First-principles data

crystal & space group & functional & volume [Å³ per atom] & experiment \\
\hline
LuPd$_3$Au & P1 & PET-OMAD-S (machine-learned potential) & 16.6 & - \\
Sn2IF3 & C2221 & DFT-HSE06 & 24.6 & Sn2IF3 (Cmcm): volume = 22.97 Å³/atom (diffraction) \\
Rb$_2$TcBr$_4$Cl$_2$ & I4/mmm & r2SCAN+rVV10 & 29.8 & - \\
Fe$_9$ZnAl$_{17}$ & I4mm & DFT-r2SCAN & 12.7 & - \\
Pb$_2$SSe & C2/m & PET-OMAD-S (machine-learned potential) & 27.1 & - \\
Ta4Pd8C & Cmmm & DFT-r2SCAN & 15.0 & - \\
Ba$_{15}$CaCu$_8$O$_{24}$ & C2 & r2SCAN+U & 16.8 & - \\
L10 CoPt & P4/mmm & PET-OMat-S (machine-learned potential) & 13.5 & volume = 13.34 Å³/atom (diffraction) \\